Calculated properties

r²SCAN with spin–orbit coupling predicts that Cl8Mn2PbSr [I-4m2] has a MAE/V of -0.13 MJ/m³.
HSE12s+SOC predicts that Hf3Si2 [P4/mbm] (+0.5% biaxial strain in the (001) plane) has an average DOS within approximately ±0.2 eV of the Fermi level of 0.531 states/eV per atom.
r²SCAN with HSE06 band edges predicts that nitrogen substituting for oxygen in DyO2Rb [R-3m] has an unpaired-spin count for q = +2 of 1, an unpaired-spin count for q = +1 of 2, an unpaired-spin count for q = 0 of 1 and an unpaired-spin count for q = -1 of 0.00.
r²SCAN with spin–orbit coupling predicts that MnPdTe2 [R3m] has a MAE/V of 1.92 MJ/m³, an E_MAE of 1.2 meV per magnetic atom, an anisotropy field of 11 T, a magnetic hardness parameter √(K/(μ₀M_s²)) of 3.67, a BH_max limit of 36 kJ/m³ and a spin magnetisation of 0.42 T.
r²SCAN+rVV10 gives TlHgBrF2 [P21/m] an E above hull of 18 meV/atom, an E_coh of 2.69 eV per atom, a mass density of 8.03 g/cm³ and a formation energy per atom including spin-orbit coupling of -1.378 eV per atom.
r²SCAN predicts that Ga2Ir4ScZn [P4/mmm] has a modulus of rigidity (G) of 103 GPa, a Young's modulus E of 269 GPa, a Poisson's coefficient ν of 0.30, a mass density of 14.8 g/cm³, a bulk modulus of elasticity of 227 GPa and a universal anisotropy index A^U of 0.07.
r²SCAN+U predicts that BaAg2NpBr8 [P-1] has a Vzz at the Ag nucleus of -8.59 ×10²¹ V/m², an EFG asymmetry parameter η at the Ag site of 0.66, a Vzz at the Ba nucleus of 8.61 ×10²¹ V/m², an EFG asymmetry parameter η at the Ba site of 0.51, a magnitude of CQ(Ba) of 49.1 MHz and a highest nuclear quadrupole resonance frequency of barium of 25.6 MHz.
HSE06 gives AlCl6Mn [C2] a computed band gap of 1.42 eV.
r²SCAN+rVV10 predicts that SrCaSe2 [R-3m] has an E above hull of 10 meV/atom, an E_coh of 4.74 eV per atom and a mass density of 4.23 g/cm³.
r²SCAN gives BePtSi [Pnma] an ε2 at 0.5 eV excluding the intraband (Drude) term of 15, an ε2 at 0.75 eV excluding the intraband (Drude) term of 14, an ε2 at 1 eV excluding the intraband (Drude) term of 17, an ε2 at 1.25 eV excluding the intraband (Drude) term of 17, an ε2 at 1.5 eV excluding the intraband (Drude) term of 20 and an ε2 at 2 eV excluding the intraband (Drude) term of 16.
r²SCAN+rVV10 with HSE06 band edges predicts that Zn vacancy in MgCdZn2Se4 [I-42m] (remark: further charges may be stable) has a zero-phonon line energy E_ZPL for capture of an electron by the defect with charge -1 of 1.20 eV, a lattice relaxation energy for electron capture by the -1 charge state of 0.51 eV, an avg. phonon energy (e⁻ capture at q = -1) of 20 meV, a HR factor S, lower limit (e⁻ capture, charge state -1) of 25.0, a classical barrier for nonradiative electron capture in the -1 charge state of 0.24 eV and a luminescence band maximum for radiative capture of an electron by the defect with charge -1 of 0.69 eV.
r²SCAN with spin–orbit coupling gives Ac2CoFeO6 [P4/mmm] a MAE/V of 0.046 MJ/m³ and an E_MAE of 0.035 meV per magnetic atom.
r²SCAN with HSE06 band edges gives a film of crystalline Be on a-HfO2, with 4.5 O/nm² at the interface (remark: a learned potential made the glass; doubtful) a Schottky barrier height for holes of 4.35 eV.
r²SCAN+rVV10 predicts that NpS6Sn2Tl3 [C2/m] has a computed band gap with SOC of 0.00 eV.
r²SCAN gives Cd2(OH)3Cl [Pnma] a Cd 4d orbital occupancy per atom of 9.9, a normalized first moment of the occupied Cd 4d projected density of states about the VBM of -6.24 eV, an O 2p orbital occupancy per atom of 5.2, a normalized first moment of the occupied O 2p projected density of states about the VBM of -2.92 eV, a H 1s orbital occupancy per atom of 0.3 and a normalized first moment of the occupied H 1s projected density of states about the VBM of -5.59 eV.
HSE06+D3 gives Bi2BrIS2 [Pmm2] (on the lattice of Lu2S2BrI) an average nearest-neighbor distance of 2.790 angstrom and a mean Bi-site bond distance (CN = 6) of 2.813 angstrom.
Eliashberg theory (on r²SCAN's linear response, with PBEsol's spin-orbit correction) gives C2TaZr [R-3m] a linear specific heat coefficient γel (r2SCAN, incl. any SOC correction) of 4.09 mJ/(mol K²), a Tc (anisotropic Eliashberg, r2SCAN, any SOC correction included) of 4.6 K, an electron-phonon coupling parameter λel-ph of 0.59, a r2SCAN-based isotropic Migdal–Eliashberg critical temperature corrected for spin-orbit interaction where applicable of 4.4 K, a relative spread of the superconducting gap over the Fermi surface (r2SCAN, with any SOC correction) of 30 % and a London magnetic penetration depth of the defect-free crystal (r2SCAN plus any SOC correction) of 40 nm.
r²SCAN+rVV10 predicts that LiOH·H2O [C2/m] has a K/G of 2.24, a longitudinal elastic wave velocity (vl) of 6.25 km s⁻¹, a shear wave velocity of 3.31 km s⁻¹, a mean sound velocity vm of 3.70 km s⁻¹, a characteristic Debye temperature Θ of 567 K and a minimum lattice thermal conductivity κ_min of 1.9 W m⁻¹ K⁻¹.
r²SCAN predicts that Ag5CuMg6 [Cmmm] has a lightness in the CIE L*a*b* color space of 90, a redness (a*) of -6, a b* coordinate in CIELAB colour space of -5 and a colour coordinate C* (CIELAB) of 7.
r²SCAN predicts that LiO6Pb2Sc [R3] has an E_form of -1.85 eV per atom.
rVV10 gives HfPt4Se9Te [P3m1] (+2.4% biaxial strain in the (0001) plane, other dimensions held) a lowest optical phonon frequency at Γ (imaginary shown as negative) of 14.11 cm-1.
r²SCAN gives Zr3NiIrPdAl3 [P-6] a bulk modulus K of 155 GPa.
r²SCAN+rVV10 gives TiNBr [R-3m] (-3% uniaxial strain along [11-20]) a volume of 15.9 Å³ per atom. In experiments on unstrained TiNBr (Pmmn), the volume is 18.26 Å³/atom (diffraction).
r²SCAN gives Fe9Nb2Y [R-3m] a bulk modulus K of 150 GPa.
r²SCAN predicts that CuSe3SrTb [Cmcm] has an electron effective mass along the a axis of 0.34 m₀, an electron effective mass along the b axis of 0.96 m₀ and an electron mass parallel to the c-axis of 1.0 m₀.
r²SCAN gives Au6GaGe [P-1] a mass density of 15.4 g/cm³.
HSE06 with spin–orbit coupling predicts that electrons as charge carriers in ordered MgTe0.25Se0.75 [R3m] has a peak thermoelectric power factor per relaxation time at 900 K for a thermopower magnitude of 100 μV/K or more of 9.3 ×10¹⁰ W/(m K² s).
PBEsol+DMFT predicts that a neutral oxygen vacancy (site 4 of 4) in FeHO2 [P1] (32-atom cell) has a highest long-lived on-site d-electron moment in the paramagnetic (PM) phase of 4.718 μ_B and a largest instantaneous d-shell magnetic moment of 4.743 μ_B.
r²SCAN predicts that TaNi14Ga [P4/mmm] has a saturation magnetic polarisation Js of 0.43 T and a spin polarization at the Fermi level of -75 %.
r²SCAN predicts that F4SeY2 [R-3m] has an E above hull of 22 meV/atom, an E_coh of 5.96 eV per atom and a mass density of 5.52 g/cm³.
PET-OMat-S (machine-learned potential) gives BeCdTe4Zn2 [P-42m] (on the lattice of BeMgZn2Te4) a lowest optical phonon frequency at Γ (imaginary shown as negative) of 44.84 cm-1.
r²SCAN predicts that Al4PtRhSr2 [Amm2] has a 44 component of the elastic stiffness tensor in Voigt notation of 25.2 GPa, a 55 component of the elastic stiffness tensor in Voigt notation of 29.6 GPa and a 66 component of the elastic stiffness tensor in Voigt notation of 64.6 GPa.